{"compound": "chernovite (YAsO4)", "system": "H interstitial", "method": "r2SCAN with HSE06 band edges", "300 K emission peak width (FWHM) for capture of a VBM hole by the -1 charge state [eV]": 0.74}
{"compound": "RuCoCaO6", "space_group": "P312", "method": "PBEsol+U", "clamped-ion dielectric permittivity ε(∞)": 14.9, "ionic permittivity": 7.00, "index of refraction": 3.86, "optical birefringence": 1.550, "below-bandgap Fresnel reflectance": 0.346, "electronic polarizability αe [Å³ per formula unit]": 20.7}
{"compound": "C16H4F10N4", "space_group": "P-1", "method": "r2SCAN+rVV10", "average volume per atom [Å^3/atom]": 10.3, "measured": "volume = 10.82 Å³/atom (100 K, diffraction)"}
{"compound": "PbIn2SrCl6", "space_group": "R3", "method": "PET-MAD-S 1.6 (machine-learned potential)", "softest optical mode frequency at q = 0 (negative if unstable) [cm-1]": 30.40}
{"compound": "I4/mmm WSi2(001) on I4/mmm Cs2HgO2(001)", "method": "r2SCAN+rVV10", "remark": "this method failed a lab check: work of separation", "interface separation energy [J/m2]": 0.30}
{"compound": "TiCeO3Cl", "space_group": "C2/m", "method": "r2SCAN+U", "magnetic moment per atom [μ_B/atom]": 0.17}
{"compound": "CsLiBe2I4Cl2", "space_group": "P1", "method": "r2SCAN+rVV10", "calculated E_gap [eV]": 4.79}
{"compound": "alpha-W2HfO8", "system": "H interstitial", "method": "DD-RSH-CAM", "donor level (+1/0) above Ev [eV]": 4.98, "donor level (+1/0) below Ec [eV]": 2.51, "acceptor level (0/−1) above Ev [eV]": 6.73, "acceptor level (0/−1) below Ec [eV]": 0.76}
{"compound": "AgPSe3F6", "space_group": "C2/m", "method": "r2SCAN+rVV10", "elastic stiffness C46 [GPa]": 4.5}
{"compound": "GeSiO4", "space_group": "P3121", "system": "interstitial Si", "method": "r2SCAN with HSE06 band edges", "transition level (+4/+3) above Ev [eV]": 0.90, "transition level (+4/+3) below Ec [eV]": 5.61, "triple donor level (+3/+2) above Ev [eV]": 0.97, "triple donor level (+3/+2) below Ec [eV]": 5.54}
{"compound": "rhombohedral CrBr3 (0001)/hexagonal ZnO (0001)A interface", "method": "r2SCAN+rVV10", "interface separation energy [J/m2]": 0.414, "shortest nearest-neighbor distance across the interface [Å]": 2.92, "interfacial dipole energy [eV]": 0.0918}
{"compound": "SnCuDy3S7", "space_group": "P63", "method": "r2SCAN meta-GGA", "hole effective mass in the ab plane [m_e]": 1.0, "mh* along c [m_e]": 2.7}